## Y3Fe4GaO12 in I-42d
r²SCAN+U results
electron band mass: 1.80 m0

## Zn5IrNi4 in P4/mmm
r²SCAN results
Ni–Zn nearest-neighbor distance: 2.47 Å
Ir–Zn nearest-neighbor distance: 2.58 Å

## alpha-quartz GeO2, N–N defect pair (N_O–N_O)
PBE0 results
binding energy of the complex for (N_O-N_O)^• formed from N_O^× + N_O^• (> 0 is attractive): 2.90 eV
binding energy of the complex for (N_O-N_O)^× formed from N_O^× + N_O^× (> 0 is attractive): 1.18 eV
binding energy of the complex for (N_O-N_O)′′ formed from N_O′ + N_O′ (> 0 is attractive): -0.51 eV

## NiPt4Co5 in Pmmm
r²SCAN+rVV10 results
magnetization M: 1.24 μB per atom

## PtSTe on Mo0.5W0.5Se2
r²SCAN+rVV10 results
interlayer adhesion energy: 15.99 meV Å⁻²
interlayer spacing: 3.694 Å
interlayer dipole step: -0.077 eV

## hexagonal Si3N4(10-10) grown on Gd3BiO3(100)
r²SCAN+rVV10 with HSE06 band edges results
remark: 4f levels left out
VBM of Si3N4 relative to Gd3BiO3: -3.26 eV
CBM of Si3N4 relative to Gd3BiO3: 1.91 eV

## SrRuIn4 in Pmma
r²SCAN results
interband ε_2 at 3 eV: 16
interband ε_2 at 5 eV: 7.3

## film of TiN(100) on K2PtCl4(001)
r²SCAN+rVV10 results
remark: this method failed a lab check: work of separation
interfacial work of separation: 0.278 J m-2

## Ru4YLaP4 in P4/mmm
r²SCAN results
L* (CIELAB colour): 72
color coordinate a*: -1
CIELAB b*: 0.00
CIE 1976 a,b chroma: 1

## Cr3C2 in Pnma
r²SCAN results
largest spin magnetic moment in an atom-centered sphere: 1.46 μ_B
ΔE (lowest non-altermagnetic order minus lowest altermagnetic order): -40 meV per magnetic atom

## HoBi in Fm-3m
r²SCAN+SOC results
remark: The undoped crystal's own electrons and holes change the coefficient by 10 μV/K or more up to 10²¹ per cm³ at 300 K, up to 10²¹ at 600 K and up to 10²¹ at 900 K, and the second set's often at heavier doping and lower temperature too. Those values, of which some even have their sign reversed, hang on the overlap, and on giving electrons and holes the same relaxation time. r2SCAN can close a real gap. In the DFT code and without spin-orbit coupling, HSE06 gives these bands no gap
σ/τ at zero doping and T = 300 K: 140 ×10¹⁸ per Ω m s
σ/τ at zero doping and T = 600 K: 140 ×10¹⁸ per Ω m s
σ/τ at zero doping and T = 900 K: 140 ×10¹⁸ per Ω m s

## NiAs-type TiAs in P63/mmc
r²SCAN results
real part of the dielectric function at 633 nm: 6.0
Im(ε) at 633 nm: 17

## BaMgSiSn2 in I-4m2
GGA-PBEsol results
formation energy per atom: -0.32 eV/atom

## C14H12F12I2N2 in P-1
r²SCAN+rVV10 results
volume: 11.4 Å³/atom
expt.: volume 12.08 Å³/atom (90 K, diffraction)

## BeLaRbSe3 in Cmcm
r²SCAN+rVV10 shifted to the HSE06 gap results
n_a(589 nm): 2.40
n (E ∥ b, λ = 589 nm): 2.23
refractive index n_c at 589 nm: 2.41

## AlSc6Lu2N9 in R-3
HSE results
calculated VBM–CBM gap: 1.11 eV

## PdFeTa2 in P4/mmm
r²SCAN results
bare conduction-electron plasma energy E_p: 5.14 eV
minimum unscreened plasma energy over polarizations: 4.12 eV
lowest-energy plasmon: 15.84 eV
−ε_1/ε_2 at 633 nm: 0.29
percentage of solar radiation absorbed by an opaque slab: 36 %
light transmittance τ_v of a 10 nm layer: 24 %

## Ga4Te3 in Pnnm
strained cells' stresses (r²SCAN+rVV10) results
longitudinal modulus M passed to AMSET: 69 GPa

## Mn2Pd3Pt2 in C2/m
r²SCAN results
orbital-resolved DOS at E_F for Mn 3d (eV⁻¹ per Mn atom): 0.27
orbital-resolved DOS at E_F for Pd 4d (eV⁻¹ per Pd atom): 0.80
orbital-resolved DOS at E_F for Pt 5d (eV⁻¹ per Pt atom): 0.97

## Mn3Ge in P63/mmc, +2.4% uniaxial strain along [1-100]
GGA-PBEsol results
magnetization M: 1.11 μB per atom
expt.: unstrained Mn3Ge (D0_22, I4/mmm): saturation moment per atom 0.23 μB (298 K, composition Mn3.4Ge)

## C2H5CuINS in P31c
r²SCAN+SOC results
valence-band spin-splitting energy: 7 meV
valence-band linear Rashba/Dresselhaus spin-splitting coefficient: 0.07 eV Å
spin-splitting energy ΔE (CB): 0.00 meV

## Sr5Cr3O12F in P21
r²SCAN+U shifted to the HSE06 gap results
n (E ∥ b, λ = 589 nm): 1.96
refractive index at 589 nm nearly normal to the ab plane: 1.97
n (λ = 589 nm, E at 7° to a): 1.98

## La2GdAuO6 in P-1
r²SCAN results
spacing between the uppermost valence band and the next one of like spin: 0.17 eV

## Pd2MgThGe2 in P-3m1
r²SCAN results
principal component of the electric field gradient at the thorium site: -1.84 ×10²¹ V/m²
EFG asymmetry (Th): 0.00
absolute value of eQV_zz/h at the thorium nucleus: 138 MHz
highest-frequency Th NQR line: 41.5 MHz
principal component of the electric field gradient at the magnesium site: 0.32 ×10²¹ V/m²
EFG asymmetry (Mg): 0.00